First-principles data

MnRhSi (Ima2, No. 46) by r²SCAN -> maximum local magnetic moment 3.76 μB, saturation magnetization 1.11 T, magnitude of the spin polarisation of the Fermi-level density of states 33 %, energy gain of the FM state over the most stable alternative spin configuration 44 meV per magnetic atom
Mn3CoGe (P2_13, No. 198) by r²SCAN -> maximum local magnetic moment 3.63 μB, saturation magnetization 0.00 T, magnitude of the spin polarisation of the Fermi-level density of states 0.0 %, energy gain of the FM state over the most stable alternative spin configuration -6 meV per magnetic atom
SrNiO3 (Pm-3m, No. 221) by r²SCAN+U -> maximum local magnetic moment 1.09 μB, saturation magnetization 0.00 T, magnitude of the spin polarisation of the Fermi-level density of states 100 %, energy gain of the FM state over the most stable alternative spin configuration 179 meV per magnetic atom
Cu2MnIn (Fm-3m) by r²SCAN -> maximum local magnetic moment 3.98 μB, saturation magnetization 0.80 T, magnitude of the spin polarisation of the Fermi-level density of states 23 %, energy gain of the FM state over the most stable alternative spin configuration 54 meV per magnetic atom [experiment: saturation magnetisation = 0.77 T (low temperature, T to 0 K)]
GdTaB3 (P21/m) by PBE -> maximum local magnetic moment 6.92 μB, saturation magnetization 0.00 T, magnitude of the spin polarisation of the Fermi-level density of states 0.0 %, energy gain of the FM state over the most stable alternative spin configuration -4 meV per magnetic atom
K3NaFeCl6 (C2/m, No. 12) by r²SCAN+U+rVV10 (remark: the magnetic order is undecided) -> maximum local magnetic moment 3.56 μB, saturation magnetization 0.11 T
Np2ScIr3 (P6_3/mmc, No. 194) by r²SCAN -> maximum local magnetic moment 3.52 μB, saturation magnetization 0.00 T, magnitude of the spin polarisation of the Fermi-level density of states 0.0 %, energy gain of the FM state over the most stable alternative spin configuration -107 meV per magnetic atom
KFeO2 (Pna2_1, No. 33) by PBE+U -> maximum local magnetic moment 3.57 μB, saturation magnetization 0.00 T, energy gain of the FM state over the most stable alternative spin configuration -372 meV per magnetic atom [experiment: KFeO2 (Pbca): ordered moment = 3.91 μB (for Fe)]
Li2MnF5 (P-1, No. 2) by r²SCAN+rVV10 -> maximum local magnetic moment 3.21 μB, saturation magnetization 0.56 T, energy gain of the FM state over the most stable alternative spin configuration 0.0 meV per magnetic atom
KCrF3 (I4/mcm) by PBE -> maximum local magnetic moment 3.04 μB, saturation magnetization 0.00 T, energy gain of the FM state over the most stable alternative spin configuration -11 meV per magnetic atom [experiment: KCrF3 (C2/m): ordered moment = 3.34 μB (for Cr, at 10 K, by neutron diffraction, on a polycrystal)]
tetragonal PdF2 by r²SCAN -> maximum local magnetic moment 1.33 μB, saturation magnetization 0.00 T, energy gain of the FM state over the most stable alternative spin configuration -121 meV per magnetic atom
MnNi6AlH (F-43m, No. 216) by r²SCAN -> maximum local magnetic moment 3.67 μB, saturation magnetization 0.77 T, magnitude of the spin polarisation of the Fermi-level density of states 37 %, energy gain of the FM state over the most stable alternative spin configuration 173 meV per magnetic atom
Mn2VO4 (Cm, No. 8) by r²SCAN+U -> maximum local magnetic moment 4.15 μB, saturation magnetization 0.89 T, energy gain of the FM state over the most stable alternative spin configuration -21 meV per magnetic atom
CsMgNpSe2S (Cmcm) by r²SCAN -> maximum local magnetic moment 3.71 μB, saturation magnetization 0.24 T
CsRb2MnO4 (I-42m, No. 121) by r²SCAN+U -> maximum local magnetic moment 1.57 μB, saturation magnetization 0.00 T, energy gain of the FM state over the most stable alternative spin configuration 0.0 meV per magnetic atom
CoThS3 (Cmcm, No. 63) by r²SCAN -> maximum local magnetic moment 2.42 μB, saturation magnetization 0.00 T, energy gain of the FM state over the most stable alternative spin configuration -16 meV per magnetic atom
KTcF5 (C2/c) by r²SCAN+rVV10 -> maximum local magnetic moment 1.65 μB, saturation magnetization 0.00 T, energy gain of the FM state over the most stable alternative spin configuration -9 meV per magnetic atom
KV2P2 (I4/mmm, No. 139) by r²SCAN -> maximum local magnetic moment 1.05 μB, saturation magnetization 0.00 T, magnitude of the spin polarisation of the Fermi-level density of states 0.0 %, energy gain of the FM state over the most stable alternative spin configuration -47.1 meV per magnetic atom
AgNiF3 (Cmcm) by r²SCAN -> maximum local magnetic moment 1.70 μB, saturation magnetization 0.00 T, energy gain of the FM state over the most stable alternative spin configuration -21 meV per magnetic atom
CdMnO2 (P4/mmm, No. 123) by r²SCAN+U -> maximum local magnetic moment 4.35 μB, saturation magnetization 0.00 T, energy gain of the FM state over the most stable alternative spin configuration -28 meV per magnetic atom
YTiGe (P4/nmm, No. 129) by r²SCAN -> maximum local magnetic moment 0.75 μB, saturation magnetization 0.09 T, magnitude of the spin polarisation of the Fermi-level density of states 35 %, energy gain of the FM state over the most stable alternative spin configuration 39 meV per magnetic atom
MnRhZn2 (Fm-3m, No. 225) by r²SCAN -> maximum local magnetic moment 3.83 μB, saturation magnetization 0.00 T, magnitude of the spin polarisation of the Fermi-level density of states 0.0 %, energy gain of the FM state over the most stable alternative spin configuration -53 meV per magnetic atom
calcite-type FeBO3 by r²SCAN -> maximum local magnetic moment 3.94 μB, saturation magnetization 0.00 T, energy gain of the FM state over the most stable alternative spin configuration -165 meV per magnetic atom [experiment: ordered moment = 4.7 μB (for Fe, 77 K), saturation magnetisation = 0.0115 T (300 K)]
Ba2EuTaO6 (I4/m) by r²SCAN (remark: the magnetic order is undecided) -> maximum local magnetic moment 5.92 μB, saturation magnetization 0.45 T, energy gain of the FM state over the most stable alternative spin configuration 1 meV per magnetic atom
SrCu2O3 (Cmmm, No. 65) by r²SCAN -> maximum local magnetic moment 0.52 μB
CoFe2S6 (P-1) by r²SCAN+rVV10 -> maximum local magnetic moment 1.03 μB, saturation magnetization 0.09 T, magnitude of the spin polarisation of the Fermi-level density of states 100 %, energy gain of the FM state over the most stable alternative spin configuration 22.7 meV per magnetic atom
PdTc(SO4)3 (R-3, No. 148) by r²SCAN -> maximum local magnetic moment 1.68 μB, saturation magnetization 0.00 T, energy gain of the FM state over the most stable alternative spin configuration -22.4 meV per magnetic atom
HfMn2Pt3Sb3 (Imm2, No. 44) by r²SCAN -> maximum local magnetic moment 4.27 μB, saturation magnetization 0.56 T, magnitude of the spin polarisation of the Fermi-level density of states 93 %, energy gain of the FM state over the most stable alternative spin configuration 39 meV per magnetic atom
Zr2NiGa3 (P6_3/mmc, No. 194) by r²SCAN -> maximum local magnetic moment 0.49 μB, saturation magnetization 0.21 T, magnitude of the spin polarisation of the Fermi-level density of states 42 %, energy gain of the FM state over the most stable alternative spin configuration 20 meV per magnetic atom
YCu2Br6 (C2/m, No. 12) by r²SCAN+rVV10 (remark: the magnetic order is undecided) -> maximum local magnetic moment 0.31 μB, saturation magnetization 0.05 T, magnitude of the spin polarisation of the Fermi-level density of states 100 %, energy gain of the FM state over the most stable alternative spin configuration 0.0 meV per magnetic atom
NaFeAs (P4/nmm, No. 129) by r²SCAN -> maximum local magnetic moment 2.96 μB, saturation magnetization 0.00 T [experiment: ordered moment = 0.17 μB (for Fe)]
NdFeNi3B (P6/mmm) by r²SCAN (remark: 4f moments left out) -> maximum local magnetic moment 2.99 μB, saturation magnetization 0.48 T, magnitude of the spin polarisation of the Fermi-level density of states 35 %, energy gain of the FM state over the most stable alternative spin configuration 14 meV per magnetic atom